TiCu/diamond(100) | r2SCAN with HSE06 band edges (remark: this method failed its lab check) | Schottky barrier height for electrons: 3.70 eV | Schottky barrier height for holes: 1.60 eV
hexagonal intermetallic Mg<sub>3</sub>IrPd<sub>2</sub>Ga<sub>3</sub> [No. 189] | r2SCAN | DOS at E<sub>F</sub>: 0.31 per eV per atom
monoclinic intermetallic Ca<sub>4</sub>Ni<sub>2</sub>Zn<sub>3</sub> [No. 12] | r2SCAN | unscreened free-electron (Drude) plasma energy: 3.43 eV | unscreened plasma energy (minimum over polarisation directions): 2.85 eV | position of the lowest plasmon resonance: 10.62 eV | plasmonic quality factor −ε<sub>1</sub>/ε<sub>2</sub> at 633 nm: 0.65 | solar absorptance at zero transmittance: 36 % | visible transmittance T<sub>vis</sub> at a film thickness of 10 nm: 39 %
orthorhombic intermetallic TiTaVIr [No. 47] | r2SCAN | average Bader charge of Ti: 1.28 e | average Bader charge of Ta: 0.57 e | average Bader charge of V: 0.26 e | average Bader charge of Ir: -2.12 e
Tb3WB7 [Cmcm], electrons | HSE06 | thermopower at 300 K for a doping level of 1e+18 cm⁻³: -18 μV/K | thermopower at 300 K for a doping level of 1e+19 cm⁻³: -19 μV/K | thermopower at 300 K for a doping level of 1e+20 cm⁻³: -27 μV/K | thermopower at 300 K for a doping level of 1e+21 cm⁻³: -29 μV/K
hcp Os(10-10)/cubic MgPd(100) junction | r2SCAN+rVV10 | work of separation (WoS): 3.87 J m-2 | minimum atom–atom distance between film and substrate: 2.41 Å | ΔΦ (film relative to the substrate): 0.60 eV
hexagonal RaPtO<sub>3</sub> (radium platinum oxide) [No. 186] | r2SCAN | hole eff. mass (ab plane): 13 m_0 | c-axis hole effective mass: 1.3 m_0
AgCNS [Pnnm] | HSE06 | lattice parameter a: 7.201 Å | cell length b: 11.48 Å | lattice parameter c: 4.271 Å | ρ: 3.121 g/cm3 | mean NN distance: 1.546 Å | minimum first-shell distance around C: 1.158 Å [measured: a = 7.043, b = 11.219, c = 4.083 Å (diffraction, on the paper's own axes); AgCNS (C2/c): density 3.746 g/cm³]
cubic intermetallic ScW<sub>2</sub>(3 3 1) slab [No. 227] | r2SCAN | vacuum work function: 3.6 eV
monoclinic Nd(HF)(BF<sub>4</sub>)<sub>2</sub>F [No. 11], inner-shell 1s electrons of F atoms, reference: LiF, in space group 225 | r2SCAN | core-level binding energy shift: 1.16 eV | initial-state shift: 1.01 eV | screening contribution to the core-level shift: 0.15 eV
monoclinic Na<sub>3</sub>CeTi<sub>2</sub>Se<sub>6</sub> (sodium cerium titanium selenide) [No. 12] | r2SCAN | calculated VBM-to-CBM gap of the insulating spin channel: 1.77 eV
Li2ZnHfO4 [I-4m2] | r2SCAN | r²SCAN energy gap without spin-orbit interaction: 3.30 eV
trigonal SrScIrO<sub>6</sub> (strontium scandium iridium oxide) [No. 149] | r2SCAN | elastic stiffness C11: 184 GPa | elastic stiffness C12: 101 GPa | elastic stiffness C13: 60.7 GPa | elastic stiffness C33: 93.1 GPa | elastic stiffness C44: 41.8 GPa | elastic stiffness C15: -14.6 GPa
tetragonal Cu<sub>2</sub>HgO<sub>4</sub> (copper mercury oxide) [No. 88], Cu<sub>Hg</sub> | r2SCAN with HSE06 band edges | trap level E<sub>t</sub> − E<sub>v</sub> (0/-): 1.44 eV
tetragonal intermetallic Nb<sub>3</sub>Cu<sub>2</sub> [No. 139] | r2SCAN | enthalpy of formation: 0.0 eV atom⁻¹
monoclinic Ca<sub>2</sub>(C<sub>2</sub>O<sub>4</sub>)Cl<sub>2</sub>·2H<sub>2</sub>O [No. 12], Vac<sub>C</sub> | r2SCAN with HSE06 band edges (remark: further charges may be stable) | no. of unpaired electrons for defect charge +1: 1 | no. of unpaired electrons for defect charge 0: 0.00
hexagonal intermetallic Be<sub>5</sub>Hf [No. 191] | PBEsol (remark: without LO-TO splitting) | highest-frequency Γ mode without LO–TO splitting: 724 cm⁻¹
tetragonal PdTl<sub>2</sub>Br<sub>2</sub>Cl<sub>4</sub>(1 0 0) slab [No. 139], 10.4 Å film | SG4 | surface EA: 5.9 eV
tetragonal ordered Sc<sub>0.75</sub>In<sub>0.25</sub>N [No. 139], at 4.5 GPa | GW (G₀W₀@PBE) | calculated E<sub>g</sub>^dir: 1.717 eV
orthorhombic intermetallic Ti<sub>4</sub>NiRu<sub>3</sub> [No. 47] | r2SCAN | bulk modulus B<sub>0</sub>: 210 GPa
trigonal CsZnCrCl<sub>6</sub> (cesium zinc chromium chloride) [No. 149] | r2SCAN+U+rVV10 | average volume of cesium atoms by Bader partitioning: 38.4 Å³ | average volume of zinc atoms by Bader partitioning: 10.2 Å³ | average volume of chromium atoms by Bader partitioning: 9.1 Å³ | average volume of chlorine atoms by Bader partitioning: 29.4 Å³
YCu2 [Imma] | r2SCAN | frequency of the highest phonon mode: 211 cm⁻¹ | ⟨ω<sub>ph</sub>⟩: 132 cm⁻¹ | T<sub>D</sub> derived from the average phonon frequency: 253 K | largest phonon DOS gap: 0 cm⁻¹ | E<sub>ZPE</sub>: 24.5 meV atom⁻¹ | specific heat c<sub>v</sub> at 298 K: 0.334 J/(g K) [measured: Debye temperature 236 K (polycrystal, calorimetric, heat capacity fit)]
TiGe2 on AlAs(001) | r2SCAN with HSE06 band edges (remark: this method failed a lab check: a barrier's change between two contacts on one III–V crystal; this method failed a lab check: a barrier's change between two nitrides or other such compounds on Si or Ge) | Schottky barrier height for electrons: 0.860 eV | Schottky barrier height for holes: 1.13 eV
Hg2BeTe3 [Cmc21] | r2SCAN | calculated band gap: 0.8 eV